DFT results

Within r2SCAN, AgSnGe2Se4 (Fmm2) is found to have a calculated fundamental gap including spin–orbit effects of 0.00 eV.

t-HfO2(001) covered by hafnium nitride (100) was studied in r²SCAN+rVV10, where its shortest distance across the interface equals 2.08 Å and its dipole potential step across the interface equals -1.63 eV.

Within r²SCAN with HSE06 band edges, a V_O center in SrGaTaO5 (C2/c) (at (0.2, 0.44, 0.91), Wyckoff 8f, defect E_form minimized over allowed chemical potentials) (remark: further charges may be stable) is found to have a formation energy for EF in the middle of the band gap of 0.13 eV.

Within r²SCAN's bands fitted to HSE06's (with spin-orbit coupling), Li2MgGeTe4 (I-4) is found to have an Eg of the adopted band structure in HSE06 with spin-orbit interaction of 1.66 eV.

Within r²SCAN+U, CrGeNbO6 (P42nm) is found to have a mh* (ab plane) of 2.3 m_e.

SrZnFe(PO4)2 (P-1) was studied in r²SCAN+U, where its per-atom electron population of the occupied Zn(3d) states equals 9.9, its centroid of the occupied Zn 3d PDOS (E_VBM = 0) equals -5.85 eV, its per-atom electron population of the occupied Fe(3d) states equals 6.2, its centroid of the occupied Fe 3d PDOS (E_VBM = 0) equals -3.25 eV, its per-atom electron population of the occupied P(3p) states equals 1.0 and its centroid of the occupied P 3p PDOS (E_VBM = 0) equals -6.60 eV.

Sc4Mg3Au (P4/mmm) was studied in r2SCAN, where its electronic density of states N(EF) with SO coupling equals 0.68 per eV per atom.

Ti2Ta3Al3 (Pmmm) was studied in r2SCAN, where its Fermi-level DOS projected onto Ti 3d orbitals (per eV per Ti atom) equals 1.10, its Fermi-level DOS projected onto Ta 5d orbitals (per eV per Ta atom) equals 0.81 and its Fermi-level DOS projected onto Al 3p orbitals (per eV per Al atom) equals 0.20.

The 119Sn nuclear gamma resonance (NGR) spectrum of AcPtSn2 (Cmcm) was studied in r2SCAN, where its average isomer shift relative to CaSnO3 or SnO2 equals 1.80 mm/s.

Within r2SCAN, amorphous W0.56Mg0.18B0.26 (remark: a learned potential made the glass) is found to have a ρ of 12.651 g/cm3, an average CN of 11.673, an average nearest-neighbor bond length of 2.716 Å and an energy of formation of 0.222 eV atom⁻¹.

LaAsOSe2 (P4/nmm) was studied in r²SCAN+rVV10 shifted to the HSE06 gap, where its real part of the refractive index at 589 nm with the electric field perpendicular to c equals 1.15 and its RI at 589 nm (along c) equals 3.06.

Within r2SCAN, Hf3Ge (P42/n) is found to have a bulk modulus of 130 GPa.

CdO (P42/mmc) was studied in r2SCAN, where its V/N equals 16 Å3/atom. In experiments on CdO (Fm-3m), the volume is 12.94 Å³/atom (diffraction).

Within r2SCAN, ScVB4 (P6/mmm) is found to have an electronic density of states at the Fermi level N(EF) of 0.21 per eV per atom.

Within r²SCAN+rVV10 with HSE06 band edges, a Sc4C3(100)/barium selenide (100) junction is found to have a valence band discontinuity ΔEv (positive if higher in Sc4C3) of 2.29 eV and a conduction band discontinuity ΔEc (positive if higher in Sc4C3) of 0.592 eV.

CaCrF5 (P21/c) was studied in HSE06, where its highest Cr on-site moment magnitude within atom-centered spheres equals 2.38 Bohr magnetons.

Within r2SCAN, Ti2Ni3Si (P63/mmc) is found to have a magnitude of CQ(Ni) of 0.775 MHz, a highest nuclear quadrupole resonance frequency of nickel of 0.396 MHz, a Vzz(Si) of -1.46 ×10²¹ V/m² and an EFG asymmetry parameter η at the Si site of 0.00.

Within HSE06, Ir on Si's site in amorphous Si2N2O (mean over sites) (remark: this method failed its lab check in oxides; a learned potential made the glass) is found to have a trap level Et − Ev (+1/0) of 0.91 eV, a trap depth Ec − Et (+1/0) of 3.78 eV, a trap level Et − Ev (0/-1) of 2.10 eV, a trap depth Ec − Et (0/-1) of 2.58 eV, a trap level Et − Ev (-1/-2) of 3.28 eV and a trap depth Ec − Et (-1/-2) of 1.41 eV.

Within r2SCAN, a Mo_Si center (site 5 of 5) in 15R-silicon carbide (2.86% Mo doping) (remark: doubtful) is found to have a maximum site-projected spin moment of 1.111 Bohr magnetons.

Within HSE06, t-hafnium dioxide is found to have a calculated band gap of 6.4 eV. As measured, HfO2 (monoclinic, P21/c) has a band gap of 5.8 eV.

Within r²SCAN + spin-orbit coupling, Cs4GeSe4 (P42/nmc) is found to have a spin-splitting energy ΔE (VB) of 0.00 meV, a spin-splitting coefficient αVB of 0.00 eV Å, a CB spin splitting of 0.00 meV and a conduction-band spin-splitting coefficient α of 0.00 eV Å.

HfFe4Sn (F-43m) was studied in HSE06, where its calculated band gap equals 0.0 eV.

R-3c Al2O3(01-12) on Cmcm InPO4(010) was studied in r²SCAN+rVV10 with HSE06 band edges, where its valence band discontinuity ΔEv (positive if higher in Al2O3) equals 2.00 eV and its conduction band discontinuity ΔEc (positive if higher in Al2O3) equals 5.66 eV.

Within r²SCAN+rVV10, hafnium disulfide (0001) covered by titanium monoboride (101) (remark: this method failed a lab check: work of separation) is found to have an ideal work of separation (W_sep) of 2.35 J/m2.

Within r2SCAN, HfTiCSe (P63mc) is found to have a modulus of elasticity in shear of 120 GPa, a Young's modulus of 290 GPa, a Poisson coefficient of 0.21, a mass density of 8.97 g/cm3, an incompressibility K of 166 GPa and a universal anisotropy of 0.06.

ZrGeTe (0 0 1) (P4/nmm) (Te-terminated, with Zr beneath) was studied in r2SCAN, where its cleavage energy equals 8.9 meV/Å² and its average surface stress (fxx + fyy)/2 (positive in tension) equals 0.2 N/m.

Ag8In (I4/mmm) was studied in r2SCAN, where its imaginary part of the dielectric constant due to interband transitions at 0.5 eV equals 85, its imaginary part of the dielectric constant due to interband transitions at 0.75 eV equals 42, its imaginary part of the dielectric constant due to interband transitions at 1 eV equals 17, its imaginary part of the dielectric constant due to interband transitions at 1.25 eV equals 7.6, its imaginary part of the dielectric constant due to interband transitions at 1.5 eV equals 4.2 and its imaginary part of the dielectric constant due to interband transitions at 2 eV equals 2.1.

Within r2SCAN, SrMg2ZnIn4 (R-3m) is found to have a magnitude of CQ(Mg) of 3.35 MHz, a highest nuclear quadrupole resonance frequency of magnesium of 1.00 MHz, a Vzz(Zn) of -3.43 ×10²¹ V/m², an EFG asymmetry parameter η at the Zn site of 0.00, a magnitude of CQ(Zn) of 10.1 MHz and a highest nuclear quadrupole resonance frequency of zinc of 3.04 MHz.

A Mo_As center in KLi2AsSe4 (I-42m) was studied in r²SCAN+rVV10 with HSE06 band edges (remark: further charges may be stable), where its zero-phonon line for hole capture in charge state 0 equals 1.03 eV, its lattice relaxation energy for hole capture by the 0 charge state equals 0.27 eV, its ⟨ħω⟩ (h⁺ capture, initial q = 0) equals 34 meV, its lower bound on the Huang–Rhys factor S for hole capture in charge state 0 equals 7.8, its classical barrier for nonradiative hole capture in charge state 0 equals 0.54 eV and its photoluminescence peak energy for radiative recombination of a valence-band hole with the defect in charge state 0 equals 0.76 eV.

Within r2SCAN, La3Pt2Sn4 (C2/m) is found to have an electronic density of states N(EF) with SO coupling of 0.58 per eV per atom.

LaZnSn2 (P4/nmm) was studied in r2SCAN, where its ħω_p (intraband, unscreened) equals 4.60 eV, its lowest principal unscreened plasma frequency equals 2.92 eV, its lowest volume plasmon energy Ep equals 13.17 eV, its percentage of solar radiation absorbed by an opaque slab equals 43 %, its visible light transmittance of a 10 nm film equals 22 % and its bandwidth of hyperbolic dispersion equals 0.00 eV.

C18H28N4O2S2Si (P-1) was studied in r²SCAN+rVV10, where its per-atom electron population of the occupied C(2p) states equals 2.8, its centroid of the occupied C 2p PDOS (E_VBM = 0) equals -4.75 eV, its per-atom electron population of the occupied O(2p) states equals 4.7, its centroid of the occupied O 2p PDOS (E_VBM = 0) equals -4.62 eV, its per-atom electron population of the occupied S(3p) states equals 4.3 and its centroid of the occupied S 3p PDOS (E_VBM = 0) equals -1.85 eV.